DFT results

At the r²SCAN+rVV10 level, Ba6Bi2PSe (space group P2_1/c) shows a Ba 5p PDOS per atom integrated over occupied states of 6.0, a barium 5p band centre (filled states only, Fermi level at zero) of -14.47 eV, a Bi 6s PDOS per atom integrated over occupied states of 1.9, a bismuth 6s band centre (filled states only, Fermi level at zero) of -10.41 eV, a Bi 6p PDOS per atom integrated over occupied states of 4.9 and a bismuth 6p band centre (filled states only, Fermi level at zero) of -1.89 eV.
At the DFT (r2SCAN) level, the Mn-Rh-Ir compound MnRhIr3 (space group Cm) shows a ρλ product along the least favorable axis of 23.8 ×10⁻¹⁶ Ω m².
According to mBEEF, the Fe-Au compound FeAu (space group P4/mmm) has an electronic density of states near the Fermi level (within about 0.2 eV) of 0.553 states/eV per atom, a Fermi-surface average of vF of 4.890 10⁵ m/s, a near-EF spin polarization of -57.85 % and a largest on-site spin moment of 3.146 μ_B. In experiments on FeAu (P4/mmm), the ordered moment is 2.5 μB (film, for Fe).
At the DFT (r2SCAN) level, LiY2Sc3Si2Te (space group I4/mmm) (remark: the magnetic order is undecided) shows a magnetic moment per atom of 0.25 Bohr magnetons per atom.
According to r²SCAN with spin–orbit coupling, manganese gallium niobium oxide (MnGaNbO6) (space group P4_2nm) has a magneto-crystalline anisotropy energy density K_MCA of -0.10 MJ/m³ and a magnetic anisotropy ΔE of -0.059 meV per magnetic atom.
At the r²SCAN+rVV10 level, Ni(001) on BaO-ended BaZrO3(001) (cubic perovskite structure) (remark: this method failed a lab check: a work of adhesion's change between two substrates) shows an interfacial cleavage energy of 1.14 J m⁻², a work of adhesion Wad (at most 2γ_metal) of 1.14 J m⁻² and a Young contact angle θY of 127 degrees.
According to DFT (r2SCAN), calcium gadolinium bismuth oxide (Ca2GdBiO6) (space group R3) has an energy above the ground-state hull of 6 meV atom⁻¹, a crystal binding energy relative to isolated atoms of 5.37 eV/atom, a crystallographic density Dx of 6.20 g/cc and a formation energy per atom including spin-orbit coupling of -2.574 eV/atom.
At the DFT (r2SCAN) level, the Ba-Au-In compound BaAu2In5 (space group C2/m) shows a mean Ba Bader volume of 28.6 Å³, a mean Au Bader volume of 27.7 Å³ and a mean In Bader volume of 24.3 Å³.